Computed values

When rhombohedral CoZnO3 in #148 (uniaxially strained by +1% along [0001]) is calculated with LDA+U, the magnetic moment per atom is 0.20 μB/atom.
We ran r²SCAN+rVV10 on a two-dimensional structure of CdI2-type HfSe2 (4-layer slab) and found that its energy of cleavage is 0.32 J m⁻².
We ran DFT-PBE on tetragonal CaPbS2 in #123 and found that its mean atomic volume is 25.4 Å³ per atom.
We ran DFT (LDA) on hexagonal Na6CTe in #187 (remark: doubtful: it includes the strain energy of another functional's geometry) and found that its enthalpy of formation is 0.26 eV per atom.
We ran DFT-PBE on a two-dimensional structure of AgP2BiSe6 (biaxial in-plane strain ε = +1.5%) and found that its electron affinity χ is 4.29 eV.
We ran r²SCAN+U on monoclinic Ag2TiF7 in #4 and found that its crystallographic density D_x is 4.72 g/cm3.
When trigonal CsPd3TlPb4 in #156 is calculated with DFT (r2SCAN), the crystallographic density D_x is 9.06 g/cm3, the formation energy ΔE_cp relative to the most competing phases is 52 meV atom⁻¹, the cohesive energy E_c is 3.17 eV per atom and the N(E_F) is 0.52 per eV per atom.
We ran rev-vdW-DF2 on a two-dimensional structure of rhombohedral SnHfO3 in #148 (2-layer slab) and found that its energy of cleavage is 0.19 J m⁻².
When W3MoB4 in Pmm2 is calculated with DFT (r2SCAN), the enthalpy of formation is -0.41 eV per atom.
We ran DFT (r2SCAN) on trigonal Rh3ZnAl2 in #164 and found that its enthalpy of formation is -0.98 eV per atom.
When rhombohedral Na2YCo3O8 in #166 is calculated with DFT (r2SCAN) (remark: the magnetic order is undecided), the largest atom-resolved magnetic moment is 0.50 μ_B, the μ_0M is 0.15 T, the modulus of the electron spin polarization P(E_F) is 100 % and the energy of the lowest non-ferromagnetic order relative to the ferromagnetic state is 1 meV per magnetic atom.
When orthorhombic BiIrWO6 in #33 is calculated with DFT (r2SCAN), the mean atomic volume is 12.6 Å³ per atom.
When monoclinic RbFe2F7 in #8 is calculated with r²SCAN+U, the largest atom-resolved magnetic moment is 4.09 μ_B, the μ_0M is 0.08 T, the modulus of the electron spin polarization P(E_F) is 33 % and the energy of the lowest non-ferromagnetic order relative to the ferromagnetic state is -112 meV per magnetic atom.
Measurements on VCoSi (Pnma) find a volume of 12.23 Å³/atom (293 K, diffraction). When cubic VCoSi in #216 is calculated with vdW-DF-cx, the mean atomic volume is 13.1 Å³ per atom.
When NbV2Al in Fm-3m is calculated with DFT (r2SCAN), the crystallographic density D_x is 5.94 g/cm3, the formation energy ΔE_cp relative to the most competing phases is -57 meV atom⁻¹ and the cohesive energy E_c is 5.18 eV per atom.
When trigonal RbAu3Se2 in #164 is calculated with r²SCAN+rVV10, the incompressibility is 21 GPa.